Calculated properties

Crystal, Symmetry, Method, Remark, Result, experiment
KTlO, "C2/m, #12", HSE06, -, electronic permittivity 4.48; refractive index 2.12; birefringence 0.256; reflectance below the gap 0.128; electronic polarisability 9.02 Å³ per formula unit, -
In4SnSe8, R3m, HSEsol, -, "electronic permittivity 8.23; lowest optical vibration at Γ 32 cm⁻¹; highest vibration at Γ, with the longitudinal shift 238 cm⁻¹", -
AgV3O8, "P21/m, #11", r2SCAN, -, electronic permittivity 6.12; lowest optical vibration at Γ 31 cm⁻¹; mean frequency of the polar vibrations 73 cm⁻¹, -
Bi2InTaO7, "Imma, #74", r2SCAN, has imaginary modes, electronic permittivity 6.00; refractive index 2.45; birefringence 0.065; reflectance below the gap 0.177; electronic polarisability 22.6 Å³ per formula unit; highest polar longitudinal frequency 730 cm-1, -
SnS2, "R-3m, #166", HSE06, -, electronic permittivity 5.42; refractive index 2.33; birefringence 0.689; reflectance below the gap 0.159; electronic polarisability 11.0 Å³ per formula unit, "SnS2 (CdI2 type, P-3m1): refractive index 2.72 (single crystal, at 2100 nm, in the basal plane, 300 K, reflectivity), size of the birefringence 0.69 (single crystal, at 690 nm); SnS2 (P-3m1): electronic permittivity 7.6 (in the basal plane)"
Cd3MnTe4, "I-42m, #121", "PBEsol+U, on the structure from r2SCAN", -, electronic permittivity 8.26, -
Li6Sr3Ta2O11, "Pmma, #51", HSE06, -, electronic permittivity 3.33; refractive index 1.83; birefringence 0.028; reflectance below the gap 0.085; electronic polarisability 26.7 Å³ per formula unit, -
ZnGe2F6, "C2/c, #15", HSE06, -, electronic permittivity 2.33; refractive index 1.53; birefringence 0.048; reflectance below the gap 0.043; electronic polarisability 11.1 Å³ per formula unit, -
CuTaO3, "C2/m, #12", HSE06, -, electronic permittivity 4.24; refractive index 2.06; birefringence 0.129; reflectance below the gap 0.120; electronic polarisability 8.52 Å³ per formula unit, -
LaCuSe2, "P21/c, #14", HSE06, -, electronic permittivity 8.28; refractive index 2.88; birefringence 0.117; reflectance below the gap 0.235; electronic polarisability 15.8 Å³ per formula unit, -
BaCa3S4, "P63/mmc, #194", HSE06, -, electronic permittivity 4.50; refractive index 2.12; birefringence 0.041; reflectance below the gap 0.129; electronic polarisability 25.6 Å³ per formula unit, -
TlSb4F13, "I-4, #82", HSE06, -, electronic permittivity 2.68; refractive index 1.64; birefringence 0.026; reflectance below the gap 0.058; electronic polarisability 25.7 Å³ per formula unit, -
Ca2MgSi2O7, P-421m, r2SCAN, -, electronic permittivity 2.75; ionic permittivity 7.94; refractive index 1.66; birefringence 0.008; reflectance below the gap 0.061; electronic polarisability 13.4 Å³ per formula unit, "refractive index 1.633 (akermanite, single crystal, at 589 nm, single listed index), size of the birefringence 0.008 (åkermanite)"
spinel ZnIn2O4, -, r2SCAN, -, electronic permittivity 4.22; ionic permittivity 6.32; refractive index 2.05; birefringence 0.000; reflectance below the gap 0.119; electronic polarisability 11.0 Å³ per formula unit, -
K2Si4O9, P63/m, HSE06, -, electronic permittivity 2.57; refractive index 1.60; birefringence 0.010; reflectance below the gap 0.054; electronic polarisability 14.8 Å³ per formula unit, K2Si4O9 (amorphous): refractive index 1.495 (at 589 nm)
Ba3SbP, P21/c, r2SCAN and r2SCAN+rVV10, -, electronic permittivity 8.61; ionic permittivity 10.6; refractive index 2.93; birefringence 0.169; reflectance below the gap 0.242; electronic polarisability 33.8 Å³ per formula unit, -
Sr3ZnGe2O8, "P-3m1, #164", HSE06, -, electronic permittivity 3.31; refractive index 1.82; birefringence 0.063; reflectance below the gap 0.085; electronic polarisability 19.8 Å³ per formula unit, -
Sr6YGa(BO3)6, "R-3, #148", HSE06, -, electronic permittivity 2.96; refractive index 1.72; birefringence 0.020; reflectance below the gap 0.070; electronic polarisability 36.9 Å³ per formula unit, -
CaTe, "P63/mmc, #194", r2SCAN, -, "electronic permittivity 4.55; lowest optical vibration at Γ 59 cm⁻¹; highest vibration at Γ, with the longitudinal shift 225 cm⁻¹", -
Ga4SnSb2Se, "I-42m, #121", r2SCAN and r2SCAN+rVV10, -, electronic permittivity 15.4; ionic permittivity 2.62; refractive index 3.93; birefringence 0.112; reflectance below the gap 0.353; electronic polarisability 43.4 Å³ per formula unit, -
AgCuAl2Se4, I-42m, r2SCAN, -, electronic permittivity 6.61; ionic permittivity 2.11; refractive index 2.57; birefringence 0.070; reflectance below the gap 0.194; electronic polarisability 28.7 Å³ per formula unit, -
CaCoN, "P4/mmm, #123", r2SCAN+U and PBEsol+U, -, electronic permittivity 13.1; ionic permittivity 7.31; refractive index 3.62; birefringence 0.215; reflectance below the gap 0.321; electronic polarisability 8.85 Å³ per formula unit, -
KLaFe(CN)6, "P-31c, #163", HSE06, -, electronic permittivity 2.79; refractive index 1.67; birefringence 0.009; reflectance below the gap 0.063; electronic polarisability 24.4 Å³ per formula unit, -
cubic Mg2Sn, -, r2SCAN, -, electronic permittivity 15.2; ionic permittivity 6.94; refractive index 3.90; birefringence 0.000; reflectance below the gap 0.350; electronic polarisability 15.2 Å³ per formula unit, "electronic permittivity 15.5, refractive index 4.2 (at 550 nm, approximate value)"
CuZnP2O7, C2, r2SCAN and HSE06, -, electronic permittivity 3.04; refractive index 1.74; birefringence 0.074; reflectance below the gap 0.074; electronic polarisability 11.5 Å³ per formula unit; highest polar longitudinal frequency 1236 cm-1, -
Ca4SnSe5, "C2/m, #12", HSE06, -, electronic permittivity 6.26; refractive index 2.50; birefringence 0.048; reflectance below the gap 0.184; electronic polarisability 39.8 Å³ per formula unit, -
orthorhombic SiS2, -, HSE06, -, electronic permittivity 3.85; refractive index 1.96; birefringence 0.350; reflectance below the gap 0.105; electronic polarisability 8.48 Å³ per formula unit, -
Hg3AsS4Cl, "P63mc, #186", HSE06, -, electronic permittivity 6.05; refractive index 2.46; birefringence 0.516; reflectance below the gap 0.178; electronic polarisability 33.9 Å³ per formula unit, -
TiO(SO4), "C2/c, #15", r2SCAN, has imaginary modes, electronic permittivity 3.92; refractive index 1.98; birefringence 0.278; reflectance below the gap 0.108; electronic polarisability 9.90 Å³ per formula unit; highest polar longitudinal frequency 1326 cm-1, -
BiF5, "I4/m, #87", HSE06, -, electronic permittivity 2.48; refractive index 1.57; birefringence 0.002; reflectance below the gap 0.050; electronic polarisability 6.65 Å³ per formula unit, -
C5H9N2O8Tb, "C2221, #20", HSE06, -, electronic permittivity 2.41; refractive index 1.55; birefringence 0.069; reflectance below the gap 0.047; electronic polarisability 19.6 Å³ per formula unit, -
Sr5Mo2N7, "P-1, #2", HSE06, -, electronic permittivity 5.04; refractive index 2.25; birefringence 0.132; reflectance below the gap 0.147; electronic polarisability 34.2 Å³ per formula unit, -